Q: What does DFT (r2SCAN) give for Nb3SeS8 (C2/m)?
A: The density of states within about 0.4 eV of the Fermi level is 0.537 states/eV per atom.

Q: What does hybrid DFT (HSE06) give for Ir_{Pt} (site 1 of 7) in monoclinic Pt11Al5 (P2/m, No. 10) (1 out of 22)?
A: The density of states within about 0.4 eV of the Fermi level is 0.293 states/eV per atom.

Q: What does DFT (PBEsol) give for tetragonal RuCo2Ni (P4/mmm, No. 123)?
A: The density of states within about 0.4 eV of the Fermi level is 1.442 states/eV per atom, the spin polarisation near the Fermi level is -4.22 %, the shear modulus (Hill average) is 127.9 GPa, the Young's modulus (Hill average) is 326.1 GPa, the elastic constant C11 is 365.9 GPa and the elastic constant C12 is 177.6 GPa.

Task: estimate the vdW-DF-C09 result for tetragonal SrCr2As2 (I4/mmm, No. 139) (remark: not the ground state).
Answer: density of states within about 0.4 eV of the Fermi level 0.738 states/eV per atom, spin polarisation near the Fermi level -11.74 % and largest spin moment on one atom 2.495 μB
As measured, SrCr2As2 (I4/mmm) has an ordered moment of 1.9 μB (for Cr, give or take 0.1, at 12 K, by neutron diffraction, on a polycrystal).

Q: What does HSE12s give for In_{Ti} in trigonal ZrTi2Te6 (P-31m, No. 162) (1 out of 6)?
A: The density of states within about 0.4 eV of the Fermi level is 0.210 states/eV per atom.

Task: estimate the DFT (PBEsol) result for alpha-NaHg.
Answer: density of states within about 0.4 eV of the Fermi level 0.374 states/eV per atom

Task: estimate the MS2 result for Heusler TiRu2Al (Fm-3m, No. 225).
Answer: density of states within about 0.4 eV of the Fermi level 0.801 states/eV per atom

Task: estimate the vdW-DF-cx result for hexagonal BaIrO3 (P63mc, No. 186).
Answer: density of states within about 0.4 eV of the Fermi level 0.461 states/eV per atom

Task: estimate the DFT (LDA) result for LaCuNiGe2 (Cmme).
Answer: density of states within about 0.4 eV of the Fermi level 0.459 states/eV per atom

Task: estimate the DFT (r2SCAN) result for cubic Gd3GaO (Pm-3m, No. 221) (remark: not the ground state).
Answer: density of states within about 0.4 eV of the Fermi level 0.597 states/eV per atom, spin polarisation near the Fermi level 27.72 % and largest spin moment on one atom 7.140 μB